First-principles data

crystal & symmetry & case & theory & remark & result & experiment \\
\hline
GeO₄PbSr(011) surface & P2₁2₁2₁ & - & r2SCAN+rVV10 & about 0.7 eV more on a face of like energy & surface electron affinity Eea calculated with a semilocal XC functional 2.03 eV; surface ionisation potential from a semi-local functional 5.99 eV & - \\
BiO₆SbW & C2 & hole transport & r2SCAN + SOC & - & Seebeck coefficient (1e+18 cm⁻³ doping, 900 K) 766 μV/K; Seebeck coefficient (1e+19 cm⁻³ doping, 900 K) 567 μV/K; Seebeck coefficient (1e+20 cm⁻³ doping, 900 K) 369 μV/K; Seebeck coefficient (1e+21 cm⁻³ doping, 900 K) 174 μV/K & - \\
Hf₄N₁₅Sc₈ZnZr₂(310) surface & I4/m & - & r2SCAN & - & work function 2.09 eV & - \\
BiRuSe & P2₁/c & - & r2SCAN & without LO-TO splitting & top zone-centre optical mode 272 1/cm & - \\
AlMg₂NaS₂Se₂ & Fmm2 & - & r2SCAN & - & Debye temperature from elastic constants 272.7 K & - \\
DyY3S6 & P21/m & - & r2SCAN+rVV10 & - & theoretical density 4.83 g/cm^3; formation energy ΔEcp relative to the most competing phases 0 meV/atom & - \\
ordered Ta₀.₂Nb₀.₈C(010) surface & Immm & - & r2SCAN & - & work function 3.61 eV & - \\
Al2LaInSi & I4mm & - & HSE06 & doubtful: it includes the strain energy of another functional's geometry & formation energy per atom -0.33 eV atom⁻¹ & - \\
Cu₂La₂O₂STe & P4mm & magnesium atom occupying a copper lattice site (Mg_Cu) & r2SCAN with HSE06 band edges & further charges may be stable & emission linewidth at 300 K for hole capture by the -1 charge state 0.47 eV & - \\
Pd₁₂SbY₃ & P4/mmm & - & r2SCAN & - & ε2^inter(3 eV) 19; ε2^inter(5 eV) 9.2 & - \\
B₆BrK₃O₁₀ & R3m & oxygen vacancy (V_O), Wyckoff position 3a (0, 0, 0.66) & HSE06 & further charges may be stable & (+2/0) thermodynamic transition level above the valence band edge 3.20 eV; (+2/0) thermodynamic transition level below the conduction band edge 3.46 eV & - \\
magnesium telluride (MgTe) & R-3m & -0.5% biaxial strain parallel to (0001) & MACE-MPA-0+D3(BJ) (machine-learned potential) & - & average volume per atom 31.9 Å^3/atom & unstrained MgTe (P63mc): volume 33.00 Å³/atom (diffraction) \\
CuAu-ordered In₀.₅Ga₀.₅Sb & - & - & PBEsol+D3 & doubtful: it includes the strain energy of another functional's geometry & total-energy difference E − E_R-3m -91.88 meV/atom & - \\
arsenic triselenide (As₂Se₃) & C2/m & selenium on the arsenic site (Se_As), Wyck. 4i, x/a = 0.12, y/b = 0, z/c = 0.43 & r2SCAN+rVV10 with HSE06 band edges & - & no. of unpaired e⁻ (charge +1) 0.00; no. of unpaired e⁻ (charge 0) 1; no. of unpaired e⁻ (charge -1) 0.00 & - \\
BaLu₂S₄ & Fd-3m & - & r2SCAN & - & static dielectric constant ε0 12.7 & - \\
CsNa₂O₄V & I-42m & - & HSE06 & doubtful & reciprocal of the direction-averaged inverse hole effective mass 2.149 m₀ & - \\
CsScTe₂ & R-3m & element: Sc & r2SCAN, with a core hole & - & mean Sc 2p3/2 core-level binding energy from core-hole calculations 399.95 eV; range of Sc 2p3/2 core-level binding energies across sites 0.00 eV & - \\
HfPtCu4 & F-43m & - & r2SCAN & - & average Hf Bader charge 1.81 e; average Pt Bader charge -1.11 e; average Cu Bader charge -0.17 e & - \\
CsNa₂Sb & Pmmn & - & r2SCAN+rVV10 & - & electron effective mass along the c axis 0.15 m₀; me* along a 0.18 m₀; electron effective mass along [010] 0.20 m₀ & - \\
LaSiSn & Cmcm & - & r2SCAN & - & Si–Si nearest-neighbor distance 2.41 Å; Sn–Sn nearest-neighbor distance 3.00 Å; La–Si nearest-neighbor distance 3.16 Å & - \\
BaScO2F & P4/mmm & - & r2SCAN & - & average Ba Bader charge 1.59 e; average Sc Bader charge 2.09 e; average O Bader charge -1.42 e; average F Bader charge -0.84 e & - \\
MnS₄Y₂ & Fd-3m & temperature: 600 K & r2SCAN & - & κ_lat 3.5 W/(m K); lattice thermal conductivity without isotope scattering 3.5 W/(m K); κph with boundary scattering for 100 nm grains 2.1 W/(m K); lattice thermal diffusivity 2.1 mm²/s; volumetric specific heat at constant volume 1.67 MJ/(m³ K); mode-heat-capacity-weighted average anharmonic linewidth as a percentage of frequency 3.3 & - \\
Ge₃La₁₀P₃ & P-62m & - & r2SCAN & - & ε2^inter(3 eV) 12; ε2^inter(5 eV) 8.3 & - \\
Ga₅Mn₂ & P4/mbm & - & r2SCAN & - & formation energy per atom -0.15 eV atom⁻¹ & - \\